[HSE06] YCo4Ga8 (I4/mmm), neutral Ga vacancy (14-fold site), 26-atom cell: density of states within about 0.4 eV of the Fermi energy = 0.377 states/eV per atom
[r²SCAN] InMg4Sn3 (Pmmm, no. 47): calculated band gap Eg = 0.0 eV
[r2SCAN+rVV10] Br5La4Ni (Immm, no. 71): formation energy from the elements = -1.6 eV atom⁻¹
[r²SCAN] GaPtSn (F-43m, no. 216): elastic constant C11 = 154 GPa, elastic constant C12 = 100 GPa, elastic constant C44 = 29.0 GPa
[r2SCAN shifted to the HSE06 gap] juangodoyite Na2Cu(CO3)2 (P21/c): photon energy hν at the 1 per micron onset of direct absorption = 4.38 eV, calculated offset of the absorption onset above the band gap = 0.65 eV, photon energy hν at the 10 per micron onset of direct absorption = 4.51 eV, α_dir(589 nm) = 0.00 per μm, ideal PCE at 0.5 μm absorber thickness (direct transitions only) = 0.0 %
[r²SCAN] CuMnZr6 (I4/mmm, no. 139): interband ε2 at 3 eV = 14, interband ε2 at 5 eV = 8.8
[r2SCAN shifted to the HSE06 gap] LiRbS (P4/nmm, no. 129): photon energy hν at the 1 per micron onset of direct absorption = 3.94 eV, calculated offset of the absorption onset above the band gap = 0.10 eV, photon energy hν at the 10 per micron onset of direct absorption = 4.40 eV, α_dir(589 nm) = 0.00 per μm, ideal PCE at 0.5 μm absorber thickness (direct transitions only) = 0.1 %
[HSE06] C13H8F2O (C2/c, no. 15): calculated minimum direct band gap = 4.05 eV, calculated band gap including spin-orbit coupling = 4.05 eV
[r²SCAN] SrCaPd2Zn (Imm2): elastic constant C44 = 20.3 GPa, elastic constant C55 = 21.5 GPa, elastic constant C66 = 36.4 GPa
[r²SCAN] Ir2La6O (P2_1/c, no. 14): formation energy from the elements = -1.1 eV atom⁻¹
[v2-sregTM] AlCoNiPt (R3m, no. 160), (11-20) surface plane, 8.1 Å film: net magnetic moment μ = 0.5 μB/atom
[HSE06] Ca2LaNbO6 (I4/m): average volume per atom = 14 A^3/atom
[r²SCAN] CuTi4Zr (P4/mmm, no. 123): elastic constant C11 = 187 GPa, elastic constant C12 = 62.9 GPa, elastic constant C13 = 98.1 GPa, elastic constant C33 = 145 GPa, elastic constant C44 = 65.6 GPa, elastic constant C66 = 35.4 GPa
[r2SCAN with HSE06 band edges] zircon-type AsO4Sc (I4_1/amd, no. 141), O self-interstitial, in the growth that favours it most (remark: further charges may be stable): charge-state +1 formation energy (EF at the VB maximum) = 2.17 eV, charge-state 0 formation energy (EF at the VB maximum) = 3.64 eV, charge-state -1 formation energy (EF at the VB maximum) = 6.50 eV
[r²SCAN] FeCo4Pt5 (Pmmm): electric field gradient Vzz at Fe = -1.55 ×10²¹ V/m²
[HSE06] RbTlGeOSe2 (C2/m): calculated minimum direct band gap = 2.75 eV, calculated band gap including spin-orbit coupling = 2.59 eV, calculated direct gap Eg,dir with spin-orbit coupling included = 2.62 eV
[r²SCAN] Ag4S5Sb (I4/m, no. 87): wavelength at the reflectance minimum = 540 nm, reflectivity at the dip wavelength = 23 %
[PBEsol] AgAlMg2Te4 (I-42m, no. 121): average electron effective mass = 0.14 mₑ
[r²SCAN] Mo2Ni (I4/mmm, no. 139): C_abs/V of a small sphere in water (400–700 nm) = 8.2 μm²/μm³, C_abs/V of a small sphere in water (700–1350 nm) = 2.9 μm²/μm³
[r2SCAN+rVV10 shifted to the HSE06 gap] AgBrClCs (P4/nmm, no. 129): ordinary refractive index at 589 nm = 1.85, real part of the refractive index for E ∥ c at 589 nm = 1.82
[r2SCAN+rVV10] R3m MoS2(0001) on P42/mnm MgF2(101): ideal work of separation (W_sep) = 0.290 J/m2, shortest interatomic distance across the interface = 2.99 Å, potential step due to the interface dipole = -0.0952 eV
[HSE06] zinc-blende AlSb, temperature: 300: lattice thermal conductivity along the most conductive direction at 300 K from the Boltzmann transport equation with HSE06 = 60.69 W/(m·K), isotropic average of κl at 300 K in the absence of isotopic disorder (HSE06 Boltzmann transport calculation) = 63.97 W/(m·K), fraction of the scattering of heat-carrying phonons arising from four-phonon (4ph) processes in an HSE06 Boltzmann transport calculation at 300 K = 22.7 %, phonon mean-free-path at a normalised accumulated thermal conductivity of 0.5 at 300 K (Peierls–Boltzmann equation, HSE06) = 340.6 nm, κph(300 K) along a from HSE06 Boltzmann transport calculations = 60.69 W/(m·K), HSE06 phonon thermal conductivity in the b direction at 300 K from Boltzmann transport theory = 60.69 W/(m·K) [measured: thermal conductivity = 57 W/(m K) (300 K, handbook value)]
[r2SCAN+rVV10] monoclinic Ga2Se3 (010) covered by fcc Au (100) (remark: this method failed a lab check: work of separation): ideal work of separation (W_sep) = 0.987 J/m2
[PET-OMat-S+D3(BJ) (machine-learned potential)] KS2Y (P-3m1, no. 164): formation energy from the elements = -2.0 eV atom⁻¹